Task: estimate the r2SCAN meta-GGA result for K2BaW2O8 (space group R-3m) (remark: without LO-TO splitting).
Answer: ω_max(Γ) 950 1/cm

Task: estimate the PET-OMAD-S (machine-learned potential) result for γ-TiAl (space group P4/mmm) (under 4 GPa) (remark: without LO-TO splitting).
Answer: ω_max(Γ) 327 1/cm

Q: What does r2SCAN+rVV10 give for LuScW2N6 (space group C2/c) (remark: without LO-TO splitting)?
A: The ω_max(Γ) is 1062 1/cm.

Q: What does r2SCAN+rVV10 give for hexagonal GeSb2Te4 (space group R-3m) (remark: without LO-TO splitting)?
A: The ω_max(Γ) is 173 1/cm.
When GeSb2Te4 (alloy, R-3m) is measured, the highest zone-centre phonon is 172.5 cm⁻¹ (film, Raman scattering at 633 nm).